Within r²SCAN, Rb3ReH6 in Fm-3m is found to have a volume of 17.5 Å³/atom.
Within r²SCAN, Al2TeO6 in Pnnm is found to have a volume of 10.1 Å³/atom.
Within PET-OMAD-S (machine-learned potential), In₂HfSiO₇ in Cm is found to have a volume of 13.5 Å³/atom.
Ir₂AsO₅ in Pnma was studied in r²SCAN, where its volume equals 11.5 Å³/atom.
monoclinic Ga2S3 in Cc was studied in r²SCAN, where its volume equals 21.8 Å³/atom. Experiment gives it a volume of 21.34 Å³/atom (294 K, diffraction).
SrB2Se6 in Cmce was studied in r2SCAN+rVV10, where its volume equals 24.4 Å³/atom.
BaAu₄Bi in F4̄3m was studied in r²SCAN, where its volume equals 23.1 Å³/atom.
Within PET-OMat-S (machine-learned potential), SrCaCo₄Ge₄ in Cmmm is found to have a volume of 17.1 Å³/atom.
BaLuP₂O₈ in P3̄m1 (under 8 GPa) was studied in r2SCAN+SOC, where its volume equals 14.2 Å³/atom.
Li₂MgZnN₂ in R3m was studied in rMS-RPBEl, where its volume equals 10.2 Å³/atom.
InAl₅AsSb₅ in P3m1 was studied in B1WC, where its volume equals 28.6 Å³/atom.
CsLiHfBr₄Cl₂ in C2 was studied in AM05, where its volume equals 36.4 Å³/atom.